DFT results

Q: What does PET-MAD-S 1.6 (machine-learned potential) give for K4Cu4Se3S (space group Imm2)?
A: The volume per atom is 24 A^3/atom.

Q: What does HSE06 give for rhodium zinc germanide (Rh2ZnGe) (space group P4/mmm)?
A: The volume per atom is 14 A^3/atom.

Task: estimate the r2SCAN result for intermetallic La2Ni4InGa (space group P-3m1).
Answer: volume per atom 19 A^3/atom

Task: estimate the HSE06 result for intermetallic MgMo2Pt3 (space group P4/mmm).
Answer: volume per atom 15 A^3/atom

Task: estimate the r2SCAN+rVV10 result for Cu5Te4 (space group R-3m).
Answer: volume per atom 21 A^3/atom

Q: What does MACE-MPA-0 (machine-learned potential) give for CoNi3SiGe (space group P3m1) (at 6 gigapascals)?
A: The volume per atom is 11 A^3/atom.

Q: What does HSE06 give for intermetallic In3Sc2Os (space group P4/mmm)?
A: The volume per atom is 22 A^3/atom.

Task: estimate the SCAN+rVV10 result for InB3Sb4 (space group R3m) (at 10 gigapascals).
Answer: volume per atom 19 A^3/atom

Task: estimate the LDA result for CsCP (space group R3m).
Answer: volume per atom 36 A^3/atom

Task: estimate the r2SCAN result for intermetallic La3YIn4 (space group P4/mmm).
Answer: volume per atom 30 A^3/atom

Q: What does r2SCAN+rVV10 give for barium cerium sulfide (BaCe4S8) (space group C2/m)?
A: The volume per atom is 33 A^3/atom.

Task: estimate the PBEsol result for intermetallic Y2ZnFe3 (space group R-3m).
Answer: volume per atom 16 A^3/atom

Q: What does PET-OMAD-S (machine-learned potential) give for cesium lithium lutetium iodide (Cs2LiLuI6) (space group Fm-3m)?
A: The volume per atom is 40 A^3/atom.

Task: estimate the PET-OMAD-S (machine-learned potential) result for InAl2SbAs2 (space group P3m1).
Answer: volume per atom 27 A^3/atom

Q: What does r2SCAN give for titanium thallium nitride (Ti3TlN) (space group Pm-3m)?
A: The volume per atom is 15 A^3/atom.

Q: What does r2SCAN give for strontium oxide (SrO2) (space group C2/c)?
A: The volume per atom is 15 A^3/atom.
When SrO2 (I4/mmm) is measured, the volume is 13.76 Å³/atom (diffraction).